Computed values

formula; space group; case; observed; theory; a-axis lattice constant [angstrom]; lattice parameter b [angstrom]; c-axis length [angstrom]; mass density [g cm⁻³]; average distance from each atom to its closest neighbor [angstrom]; minimum first-shell distance around O [angstrom]
C22H19NOSe; P1; at 3 GPa; C22H19NOSe (P1): a = 6.916, b = 7.839, c = 9.235 Å (single crystal, 100 K, single-crystal X-ray diffraction, on the paper's own axes); r2SCAN+D3(BJ); 6.601; 7.445; 8.742; 1.724; 1.137; 1.224